| formula | space group | system | functional | result | experiment |
|---|---|---|---|---|---|
| PbSc2Br8 | #3 | - | rev-vdW-DF2 | theoretical band gap 2.33 eV | - |
| WSTe | R3m | sheet, 4 layers | PET-MAD-S 1.6+D3(BJ) (machine-learned potential) | cleavage energy 0.52 J/m² | - |
| Tl2BaXeSe2 | R-3m | - | r²SCAN+rVV10 | density 5.79 g/cm³; energy above competing phases 44 meV/atom; cohesive energy 3.04 eV/atom | - |
| K3PdF5 | #127 | - | r²SCAN+rVV10 | density 3.53 g/cm³; energy above competing phases 17 meV/atom; cohesive energy 3.81 eV/atom | - |
| GaAl2N3 | #139 | - | DFT-PBEsol | volume 8.7 Å³ per atom | - |
| rock salt HfN | - | -1.2% biaxial strain in the (110) plane | DFT-PBE | volume 11.5 Å³ per atom | unstrained HfN (Fm-3m): volume 11.53 Å³/atom (diffraction) |
| (10-10)-oriented Co2NiSi6 surface | #164 | 6.5 Å film | MACE-MPA-0 (machine-learned potential) | surface energy 1.62 J/m² | - |
| Zn4GaPS4 | #82 | - | DFT-r2SCAN | density-of-states mass of the electrons 0.19 mₑ; electron mass in the lightest direction 0.19 mₑ; electron mass in the heaviest direction 0.20 mₑ; electrons' distance to the next band at their edge 2.44 eV; density-of-states mass of the holes 2.69 mₑ; hole mass in the lightest direction 0.91 mₑ | - |
| CeNiAsN | #129 | - | DFT-r2SCAN | magnetic moment 0.00 μB per atom | - |
| W4B4C3 | P63/mmc | - | time-dependent r²SCAN | main peak of electron energy loss by TDDFT 27.4 eV | - |
| AlBPSb | #156 | at 6 GPa | DFT-r2SCAN | hole mass (harmonic mean over directions) 0.290 m_e | - |
| FeSc2O4(OH) | #160 | - | DFT-r2SCAN | volume 10.9 Å³ per atom | - |
| vacancy-ordered double perovskite Rb2PdBr6 | Fm-3m | - | HSE06@PBE | theoretical smallest direct gap 1.459 eV | - |
| AlB2-type NbB2 | P6/mmm | at 4 GPa | LAK | theoretical band gap 0.00 eV | NbB2 (P6/mmm) at ambient pressure: band gap 0 eV (a metal, no gap) |
| ordered In0.5Al0.5N | #160 | -0.8% uniaxial strain along [0001] | DFT-PBE | mean transverse strain 0.186 % | - |
| NaLiBeO2 | #57 | - | a learned potential, which relaxed it where DFT didn't | volume, as a learned potential alone relaxes it 8.88 Å³ per atom; formation energy, as a learned potential alone relaxes it -2.262 eV per atom; energy above rivals, as a learned potential alone relaxes it 83 meV per atom | - |